Calculated properties

Calculations on CaGa intermetallic (Cmcm, orthorhombic) with GGA-PBEsol yield a crystallographic density D<sub>x</sub> of 3.682 g cm⁻³, a ⟨d<sub>NN</sub>⟩ of 2.892 Å, a lattice parameter a of 3.915 Å, a unit-cell parameter b of 11.50 Å, a c-axis lattice parameter of 4.399 Å and an average Ga-site bond length (2 nearest neighbors) of 2.698 Å. Measurements on it find a = 4.193, b = 11.447, c = 4.385 Å (diffraction, on the paper's own axes).
Calculations on O<sub>3</sub>PoRb<sub>2</sub> (P2<sub>1</sub>/c, monoclinic) with r²SCAN yield a crystallographic density D<sub>x</sub> of 5.39 g cm⁻³, a decomposition energy ΔE<sub>d</sub> (compound minus competing phases) of -130 meV per atom and a crystal binding energy relative to isolated atoms of 3.48 eV/atom.
Calculations on barium tin oxide (Ba<sub>3</sub>SnO) (Imma, orthorhombic) with HSE yield a crystallographic density D<sub>x</sub> of 5.57 g cm⁻³ and a decomposition energy ΔE<sub>d</sub> (compound minus competing phases) of -52 meV per atom.
Calculations on LiNaNbO<sub>6</sub>Ta (R3, rhombohedral) (2:2 superlattice) with GGA-PBE yield a crystallographic density D<sub>x</sub> of 5.679 g cm⁻³, a ⟨d<sub>NN</sub>⟩ of 1.986 Å, a lattice parameter a of 5.394 Å, a c-axis lattice parameter of 27.83 Å, a Li–neighbour distance averaged over the 6 closest atoms of 2.261 Å and a Na–neighbour distance averaged over the 6 closest atoms of 2.426 Å.
Calculations on manganese oxide (Mn<sub>4</sub>O<sub>3</sub>) (P-42m, tetragonal) with r²SCAN yield a crystallographic density D<sub>x</sub> of 4.94 g cm⁻³ and a crystal binding energy relative to isolated atoms of 4.65 eV/atom.
With GGA-PBEsol, we obtain for CsK<sub>2</sub>Au<sub>2</sub> intermetallic (I4/mmm, tetragonal) a crystallographic density D<sub>x</sub> of 5.38 g cm⁻³ and a density of states at the Fermi level of 0.34 per eV per atom.
With GGA-PBE, we obtain for copper(I) orthovanadate (I-42m, tetragonal) a crystallographic density D<sub>x</sub> of 5.34 g cm⁻³, a decomposition energy ΔE<sub>d</sub> (compound minus competing phases) of 57 meV per atom and a crystal binding energy relative to isolated atoms of 4.73 eV/atom.
With r2SCAN+rVV10, we obtain for Br<sub>7</sub>OsS (P1, triclinic) a crystallographic density D<sub>x</sub> of 4.74 g cm⁻³ and a crystal binding energy relative to isolated atoms of 2.58 eV/atom.
With r²SCAN, we obtain for Fe6Al2C (Fm-3m) a crystallographic density D<sub>x</sub> of 6.42 g cm⁻³, a decomposition energy ΔE<sub>d</sub> (compound minus competing phases) of 136 meV per atom, a crystal binding energy relative to isolated atoms of 4.78 eV/atom and a density of states at the Fermi level of 0.59 per eV per atom.
With r2SCAN+U+rVV10, we obtain for cesium manganese trichloride (R-3m, rhombohedral) a crystallographic density D<sub>x</sub> of 3.55 g cm⁻³ and a decomposition energy ΔE<sub>d</sub> (compound minus competing phases) of -23 meV per atom. Measurements on it find a density of 3.48 g/cm³ (CsMnCl3 I (rhombohedral, 9-layer), immersion).
With r²SCAN, we obtain for GeHLaNi (Cc, monoclinic) a crystallographic density D<sub>x</sub> of 6.90 g cm⁻³, a decomposition energy ΔE<sub>d</sub> (compound minus competing phases) of 64 meV per atom, a crystal binding energy relative to isolated atoms of 4.38 eV/atom and a density of states at the Fermi level of 0.69 per eV per atom.
With r2SCAN+U, we obtain for monoclinic brownmillerite BiFe<sub>2</sub>KO<sub>5</sub> a crystallographic density D<sub>x</sub> of 5.39 g cm⁻³ and a decomposition energy ΔE<sub>d</sub> (compound minus competing phases) of -14 meV per atom.
With r²SCAN, we obtain for CsKNi2F6 (P4/mmm) a crystallographic density D<sub>x</sub> of 4.92 g cm⁻³, a decomposition energy ΔE<sub>d</sub> (compound minus competing phases) of 30 meV per atom and a crystal binding energy relative to isolated atoms of 4.20 eV/atom.
Calculations on silver lanthanum double molybdate (I-4, tetragonal) with r²SCAN yield a crystallographic density D<sub>x</sub> of 5.63 g cm⁻³, a decomposition energy ΔE<sub>d</sub> (compound minus competing phases) of -32 meV per atom and a crystal binding energy relative to isolated atoms of 5.75 eV/atom.
Calculations on sodium nickel palladium fluoride (Na<sub>2</sub>NiPdF<sub>6</sub>) (R3, rhombohedral) with r2SCAN+U yield a crystallographic density D<sub>x</sub> of 4.27 g cm⁻³ and a decomposition energy ΔE<sub>d</sub> (compound minus competing phases) of 21 meV per atom.
Calculations on lithium radium actinium nitride (Li<sub>2</sub>Ra<sub>2</sub>AcN<sub>3</sub>) (P3m1, trigonal) with rev-vdW-DF2 yield a crystallographic density D<sub>x</sub> of 7.04 g cm⁻³, a decomposition energy ΔE<sub>d</sub> (compound minus competing phases) of 36 meV per atom and a density of states at the Fermi level of 0.31 per eV per atom.
Calculations on fcc metallic lithium with GGA-PBEsol yield a crystallographic density D<sub>x</sub> of 0.570 g cm⁻³, a ⟨d<sub>NN</sub>⟩ of 3.059 Å, a lattice parameter a of 4.326 Å and a shortest Li–X distance (X any atom) of 3.059 Å. When it is measured, the density is 0.5445 g/cm³ (ccp, 78 K) and a = 4.379 Å (fcc, 79 K).
Calculations on Ca3SnS5 (C2/m) with r²SCAN yield a crystallographic density D<sub>x</sub> of 2.92 g cm⁻³, a decomposition energy ΔE<sub>d</sub> (compound minus competing phases) of 69 meV per atom and a crystal binding energy relative to isolated atoms of 4.43 eV/atom.
Calculations on VCo intermetallic (Pm-3m, cubic) with r²SCAN yield a crystallographic density D<sub>x</sub> of 7.57 g cm⁻³, a decomposition energy ΔE<sub>d</sub> (compound minus competing phases) of -48 meV per atom, a crystal binding energy relative to isolated atoms of 4.85 eV/atom and a density of states at the Fermi level of 0.42 per eV per atom.
With r²SCAN, we obtain for nickel platinum oxide (NiPt<sub>3</sub>O<sub>6</sub>) (Cmmm, orthorhombic) a crystallographic density D<sub>x</sub> of 11.03 g cm⁻³, a decomposition energy ΔE<sub>d</sub> (compound minus competing phases) of 13 meV per atom and a crystal binding energy relative to isolated atoms of 4.61 eV/atom.
Calculations on calcium metaborate (Ama2, orthorhombic) with r²SCAN yield a crystallographic density D<sub>x</sub> of 3.32 g cm⁻³, a decomposition energy ΔE<sub>d</sub> (compound minus competing phases) of 44 meV per atom and a crystal binding energy relative to isolated atoms of 6.58 eV/atom. When CaB2O4 (calciborite, Pccn) is measured, the density is 2.87 g/cm³ (single crystal, X-ray density, X-ray diffraction).
Calculations on thallium barium iodide (TlBa<sub>2</sub>I<sub>5</sub>) (Cc, monoclinic) with GGA-PBE yield a crystallographic density D<sub>x</sub> of 4.11 g cm⁻³, a decomposition energy ΔE<sub>d</sub> (compound minus competing phases) of 32 meV per atom and a crystal binding energy relative to isolated atoms of 3.05 eV/atom.
With r²SCAN, we obtain for silver barium gadolinium telluride (AgBaGdTe<sub>3</sub>) (Cmcm, orthorhombic) a crystallographic density D<sub>x</sub> of 6.55 g cm⁻³ and a crystal binding energy relative to isolated atoms of 4.11 eV/atom.
Calculations on cobalt manganese rhenium oxide (CoMn<sub>2</sub>ReO<sub>6</sub>) (R3, rhombohedral) with r2SCAN+U yield a crystallographic density D<sub>x</sub> of 6.77 g cm⁻³ and a density of states at the Fermi level of 0.207 per eV per atom.